Compound; Symmetry; Case; measured; Method; Remark; Result
Ca2La4Bi3N2; I4/mmm; -; -; r2SCAN+rVV10; -; (ρλ)_max (worst transport axis) 400 ×10⁻¹⁶ Ω m²
GaCrCo2O6; R3; -; -; PBEsol; doubtful: a reported test of magnetic order or of stability may not show what is said of it; largest on-site spin moment 2.532 μB
W4V9; R-3m; -; -; HSE06; doubtful: it includes the strain energy of another functional's geometry; heat of formation -0.06 eV atom⁻¹
SnHf2Te3H6; Cm; -; -; PET-OMAD-S (machine-learned potential); -; lowest zone-centre optic mode frequency (negative when imaginary) 41.01 1/cm
Bi2Si3O9; P63/m; interstitial Si, at the defect's most favorable μ limit; -; r2SCAN with HSE06 band edges; -; "defect formation energy at the valence band maximum (q = +4) -4.48 eV; defect formation energy at the valence band maximum (q = +3) -1.75 eV; defect formation energy at the valence band maximum (q = +2) 0.89 eV; defect formation energy at the valence band maximum (q = +1) 4.19 eV; defect formation energy at the valence band maximum (q = -1) 12.59 eV; defect formation energy at the valence band maximum (q = -2) 17.36 eV"
orthorhombic MgB4(001) with a TiSi2(001) (Cmcm) overlayer; -; -; -; r2SCAN+rVV10; this method failed a lab check: work of separation; interface separation energy 2.98 J/m2
ZnAg6F8; R-3; -; -; r2SCAN; -; "E_hull 16 meV atom⁻¹; crystal binding energy relative to isolated atoms 3.15 eV atom⁻¹; theoretical density 6.99 g/cm^3"
Ga5Pt2Sc5; C2/m; -; -; r2SCAN; -; (ρλ)_max (worst transport axis) 33.3 ×10⁻¹⁶ Ω m²
NiNbO4; I41md; neutral O vacancy (next to 1 Nb and 2 Ni), 36-atom cell, from the pure elements; -; HSE06; doubtful: it includes the strain energy of another functional's geometry; E_f 0.25 eV
Rh3MgB; Pm-3m; Ga on the B site, dopant: Ga, 25%; -; r2SCAN; -; "cell parameter a 4.145 angstrom; average bond length at the dopant site (6 nearest neighbors) 2.432 angstrom; atomic volume change ΔΩ/Ω0 5.106 %"
P-3m1 MgBe2N2(0001) on Fd-3m Ge(111), fit 2; -; -; -; r2SCAN+rVV10 with HSE06 band edges; -; "valence band offset (MgBe2N2 relative to Ge) -1.89 eV; conduction band offset (MgBe2N2 relative to Ge) 2.86 eV"
SnGaZn2Rh4; P4/mmm; -; -; r2SCAN; -; "Rh 4d projected DOS at the Fermi level (states/eV per Rh atom) 0.21; Zn 3d projected DOS at the Fermi level (states/eV per Zn atom) 0.007; Ga 4s projected DOS at the Fermi level (states/eV per Ga atom) 0.018; Ga 4p projected DOS at the Fermi level (states/eV per Ga atom) 0.10; Sn 5s projected DOS at the Fermi level (states/eV per Sn atom) 0.020; Sn 5p projected DOS at the Fermi level (states/eV per Sn atom) 0.13"
chalcopyrite AGS; -; S-on-Ga antisite defect, at the defect's most favorable μ limit; -; r2SCAN with HSE06 band edges; -; "defect formation energy at the valence band maximum (q = +2) 2.14 eV; defect formation energy at the valence band maximum (q = +1) 1.76 eV; defect formation energy at the valence band maximum (q = 0) 2.33 eV; defect formation energy at the valence band maximum (q = -1) 3.45 eV"
Ga4CdBaO8; Imm2; -; -; r2SCANh; -; heat of formation -2.16 eV atom⁻¹
Hf3GeC2; P63/mmc; -; -; BEEF-vdW; -; heat of formation -0.92 eV atom⁻¹
TiTaFeCo; F-43m; (110) surface, 4.2 Å film; -; PBEsol; -; surface energy 2.26 J/m2
VCrO3; R-3c; randomly substituted solid solution; -; r2SCAN+U; -; "E_mix 9.0 meV atom⁻¹; interaction parameter Ω 0.090 eV per shared site; spin magnetisation per atom 0.00 μ_B/atom; theoretical density 5.04 g/cm^3; (V − V_Vegard)/V_Vegard 0.1 %"
KSi3As3; Pbam; -; -; HSE06; -; computed VBM–CBM gap 2.02 eV
dicalcium cuprate; Immm; -; volume 12.56 Å³/atom (diffraction); r2SCAN; -; volume 12.4 Å³ per atom
BiLaO4; C2/c; -; -; r2SCAN; -; "bulk-to-shear modulus ratio 2.32; longitudinal elastic wave velocity (vl) 5.00 km/s; transverse speed of sound 2.62 km/s; average sound velocity 2.93 km/s; characteristic Debye temperature Θ 355 K; minimum lattice thermal conductivity 0.94 W/m-K"
In2Al2NSb3; Pmm2; -; -; PBEsol; -; volume 25.7 Å³ per atom
Ga3Pt4ZrSr2; P-4m2; -; -; r2SCAN; -; "absolute value of the nuclear quadrupole coupling constant of zirconium 22.2 MHz; highest zero-field quadrupole resonance frequency of the Zr nuclei 6.67 MHz"
ZrTb2Rb2S6; C2/m; -; -; r2SCAN+rVV10; -; "effective electron mass in the b direction 0.46 mₑ; effective electron mass at 8° to the a* axis 0.86 mₑ; effective mass mn* for electrons 8° away from the c axis 1.7 mₑ"
Co3Fe2; I4/mmm; -; -; r2SCAN; -; "Fe-site Vzz 0.35 ×10²¹ V/m²; η of the EFG at Fe 0.00"